First-principles data

crystal  symmetry  system  observed  method  remark  result
Sr2RhPtAl4  Amm2, no. 38  -  -  r2SCAN meta-GGA  -  average Bader volume of Sr 20.5 Å³; average Bader volume of Rh 36.9 Å³; average Bader volume of Pt 39.4 Å³; average Bader volume of Al 15.2 Å³
cubic perovskite CsHgF3  Pm-3m, no. 221  -3.6% (111) biaxial strain, out-of-plane dimension fixed  -  DFT-LDA  -  calculated smallest valence-to-conduction band gap at the same k-point 3.430 eV
Rh4Fe  R-3m, no. 166  at p = 8 GPa  -  r2SCAN meta-GGA  doubtful  atomic volume 13.1 A^3/atom
iron monogermanide  Pnma, no. 62  -  FeGe (cubic B20, P213): bulk modulus = 135 GPa (230 K, high-pressure synchrotron powder diffraction)  r2SCAN meta-GGA  -  bulk modulus B0 131 GPa